DFT results

triclinic EuCuW₂O₈ (P1̄, No. 2) by r2SCAN+U -> ΔE_hull 0.0 meV/atom, total density of states (TDOS) at EF 0.63 per eV per atom, unrenormalized Sommerfeld coefficient γ0 17.9 mJ/(mol K²), density 7.43 g/cm3, DOS at EF with SOC 0.64 per eV per atom
tetragonal ScHf₂Ni₂ (P4/mbm, No. 127) by r²SCAN -> ΔE_hull 71 meV/atom, E_coh 5.56 eV per atom, total density of states (TDOS) at EF 0.88 per eV per atom, unrenormalized Sommerfeld coefficient γ0 10.35 mJ/(mol K²), density 10 g/cm3, E_form (SOC) -0.358 eV per atom
tetragonal Zr₂Pd₂InBi (I4̄2d, No. 122) by r²SCAN -> lattice vibrational entropy at 50 K 23.4 J/(mol K), lattice vibrational entropy at 100 K 78.6 J/(mol K), lattice vibrational entropy at 200 K 164.4 J/(mol K), lattice vibrational entropy at 298 K 220.8 J/(mol K), lattice vibrational entropy at 600 K 322.8 J/(mol K), lattice vibrational entropy at 1000 K 399.0 J/(mol K)
chalcopyrite MgSiAs₂ by r²SCAN -> coefficient of linear expansion at room temperature averaged over the three principal axes 4.379 ppm/°C, thermodynamic Grüneisen parameter γth at room temperature 0.549, constant-pressure heat capacity at room temperature 88.72 J/(mol K), S at 298.15 K 113.08 J/(mol K)
BaAgC (C2/m) by PET-MAD, harmonic, on a structure that the potential relaxed and DFT didn't -> upper edge divided by lower edge of the lowest-frequency gap in the phonon spectrum computed with a machine-learning force field (1 without a gap) 1, zero-point vibrational energy (ZPVE) from a machine-learning interatomic potential 59.0 meV/atom, vibrational contribution to the entropy at T = 298 K (ML potential) 115.2 J/(mol K)
orthorhombic Sr₂RhPdBi₂ (Ibam, No. 72) by r2SCAN+rVV10 -> ΔE_hull 111 meV/atom, E_coh 3.86 eV per atom, total density of states (TDOS) at EF 0.78 per eV per atom, unrenormalized Sommerfeld coefficient γ0 11.10 mJ/(mol K²), density 8.14 g/cm3, E_form (SOC) -0.622 eV per atom
tetragonal Ba₄OF₆ (P4₂/nmc, No. 137) by r²SCAN -> lattice vibrational entropy at 50 K 38 J/(mol K), lattice vibrational entropy at 100 K 121 J/(mol K), lattice vibrational entropy at 200 K 262 J/(mol K), lattice vibrational entropy at 298 K 360 J/(mol K), lattice vibrational entropy at 600 K 544 J/(mol K), lattice vibrational entropy at 1000 K 683 J/(mol K)
monoclinic HfTa₂NbC₄ (P2/m, No. 10) by r²SCAN -> ΔE_hull 11 meV/atom, E_coh 8.19 eV per atom, total density of states (TDOS) at EF 0.30 per eV per atom, unrenormalized Sommerfeld coefficient γ0 5.60 mJ/(mol K²), density 12.36 g/cm3, E_form (SOC) -0.793 eV per atom
orthorhombic LaNi₂Al (Pmmn, No. 59) by r²SCAN -> ΔE_hull 7 meV/atom, E_coh 4.70 eV per atom, total density of states (TDOS) at EF 0.49 per eV per atom, unrenormalized Sommerfeld coefficient γ0 4.60 mJ/(mol K²), density 6.36 g/cm3
monoclinic Ti₂MoGeSi₅ (C2, No. 5) by PBEsol+DMFT -> electronic specific heat coefficient 6.534 mJ/(mol K²)
tetragonal Ti₂Fe₂CoRhGa₂ (P4̄m2, No. 115) by r²SCAN -> ΔE_hull 44 meV/atom, E_coh 4.79 eV per atom, total density of states (TDOS) at EF 0.06 per eV per atom, unrenormalized Sommerfeld coefficient γ0 1.04 mJ/(mol K²), density 8.44 g/cm3
tetragonal Sc₄Pd₅Cu (P4/mmm, No. 123) by r²SCAN -> ΔE_hull 37 meV/atom, E_coh 4.85 eV per atom, total density of states (TDOS) at EF 0.56 per eV per atom, unrenormalized Sommerfeld coefficient γ0 13.2 mJ/(mol K²), density 7.64 g/cm3
orthorhombic W₂Co₅Ir₅ (Pmmm, No. 47), superlattice period 1 + 1 by PBEsol+DMFT -> electronic specific heat coefficient 43.87 mJ/(mol K²)
tetragonal V₂Si (I4/mcm, No. 140) by PBEsol+DMFT -> electronic specific heat coefficient 10.086 mJ/(mol K²)
hexagonal U₃CrSb₅ (P6₃/mcm, No. 193) by r²SCAN -> ΔE_hull 0.0 meV/atom, E_coh 4.19 eV per atom, total density of states (TDOS) at EF 0.70 per eV per atom, unrenormalized Sommerfeld coefficient γ0 14.94 mJ/(mol K²), density 9.92 g/cm3, E_form (SOC) -0.563 eV per atom
Ca3Au4Sn2 (C2/m) by r²SCAN -> ΔE_hull 32 meV/atom, E_coh 3.70 eV per atom, total density of states (TDOS) at EF 0.39 per eV per atom, unrenormalized Sommerfeld coefficient γ0 8.19 mJ/(mol K²), density 8.94 g/cm3, E_form (SOC) -0.770 eV per atom
tetragonal YMg₆Ag₂ (P4/mmm, No. 123) by r²SCAN -> ΔE_hull 55 meV/atom, E_coh 2.34 eV per atom, total density of states (TDOS) at EF 0.44 per eV per atom, unrenormalized Sommerfeld coefficient γ0 9.45 mJ/(mol K²), density 3.72 g/cm3
hexagonal Nb₂Fe₃Zn (P6₃/mmc, No. 194) by r²SCAN -> ΔE_hull 22 meV/atom, E_coh 4.78 eV per atom, total density of states (TDOS) at EF 0.84 per eV per atom, unrenormalized Sommerfeld coefficient γ0 11.88 mJ/(mol K²), density 8.42 g/cm3
tetragonal LaNiPdSn₂ (P4/nmm, No. 129) by r²SCAN -> ΔE_hull 30 meV/atom, E_coh 4.54 eV per atom, total density of states (TDOS) at EF 0.60 per eV per atom, unrenormalized Sommerfeld coefficient γ0 7.10 mJ/(mol K²), density 8.31 g/cm3, E_form (SOC) -0.703 eV per atom
tetragonal IrPtAl₂ (P4/mmm, No. 123) by r²SCAN -> ΔE_hull 89 meV/atom, E_coh 5.98 eV per atom, total density of states (TDOS) at EF 0.29 per eV per atom, unrenormalized Sommerfeld coefficient γ0 2.76 mJ/(mol K²), density 13.16 g/cm3, E_form (SOC) -0.952 eV per atom
tetragonal YIrSbO (P4/nmm, No. 129) by r²SCAN -> ΔE_hull 154 meV/atom, E_coh 5.99 eV per atom, total density of states (TDOS) at EF 0.31 per eV per atom, unrenormalized Sommerfeld coefficient γ0 2.92 mJ/(mol K²), density 9.47 g/cm3, E_form (SOC) -1.819 eV per atom
orthorhombic Fe₂SiP (Pmc2₁, No. 26) by r²SCAN -> ΔE_hull 55 meV/atom, E_coh 4.65 eV per atom, total density of states (TDOS) at EF 0.42 per eV per atom, unrenormalized Sommerfeld coefficient γ0 4.00 mJ/(mol K²), density 6.08 g/cm3
hexagonal Ti₅NbSn₃ (P6₃/mcm, No. 193) by r²SCAN -> ΔE_hull 26 meV/atom, E_coh 4.76 eV per atom, total density of states (TDOS) at EF 0.64 per eV per atom, unrenormalized Sommerfeld coefficient γ0 13.59 mJ/(mol K²), density 6.93 g/cm3, E_form (SOC) -0.355 eV per atom
orthorhombic MnP by r²SCAN -> ΔE_hull 0.0 meV/atom, E_coh 3.87 eV per atom, total density of states (TDOS) at EF 0.47 per eV per atom, unrenormalized Sommerfeld coefficient γ0 2.22 mJ/(mol K²), density 5.78 g/cm3 [lab value: Sommerfeld coefficient 8.3 mJ/(mol K²) (roughly), density 5.71 g/cm³]
amorphous In57Ga43 oxide by r2SCAN+rVV10 (remark: a learned potential made the glass) -> S_vib(300 K) 2.54 k_B per atom, zero-point energy 64.7 meV/atom
trigonal Ni₂PtI₉ (P3, No. 143) by PBEsol+DMFT -> electronic specific heat coefficient 34.67 mJ/(mol K²)
rhombohedral YCl (R3̄m, No. 166) by r2SCAN+rVV10, harmonic -> upper-to-lower edge frequency ratio of the lowest phonon band gap (r2SCAN, 1 if no gap) 1.07, DFT-r2SCAN zero point energy 28.3 meV/atom, vib. entropy (298 K, r2SCAN) 70.6 J/(mol K)
antifluorite K₂Te by r2SCAN+rVV10 -> constant-volume heat capacity at 50 K 42.9 J/(mol K), constant-volume heat capacity at 100 K 63.9 J/(mol K), constant-volume heat capacity at 200 K 71.7 J/(mol K), constant-volume heat capacity at 298 K 73.5 J/(mol K), constant-volume heat capacity at 600 K 74.4 J/(mol K), constant-volume heat capacity at 1000 K 74.7 J/(mol K)
γ-CuTi-type TiAg, -1.6% uniaxial deformation along [110] by PBEsol+DMFT -> electronic specific heat coefficient 1.978 mJ/(mol K²)
tetragonal Sr₃Nb₂O₇ (P4₂/mnm, No. 136) by r2SCAN, harmonic -> upper-to-lower edge frequency ratio of the lowest phonon band gap (r2SCAN, 1 if no gap) 1, DFT-r2SCAN zero point energy 55.0 meV/atom, vib. entropy (298 K, r2SCAN) 286 J/(mol K), harmonic vibrational heat capacity per unit volume at 298 K calculated with r2SCAN 2.432 MJ/(m³·K)
MgZr2Ni2 (P4/mbm) by r²SCAN -> ΔE_hull 0.0 meV/atom, E_coh 4.85 eV per atom, total density of states (TDOS) at EF 0.64 per eV per atom, unrenormalized Sommerfeld coefficient γ0 7.50 mJ/(mol K²), density 6.30 g/cm3
tetragonal FePd₆Cu (P4/mmm, No. 123) by r²SCAN -> ΔE_hull 25 meV/atom, E_coh 4.25 eV per atom, total density of states (TDOS) at EF 0.85 per eV per atom, unrenormalized Sommerfeld coefficient γ0 16.08 mJ/(mol K²), density 11.03 g/cm3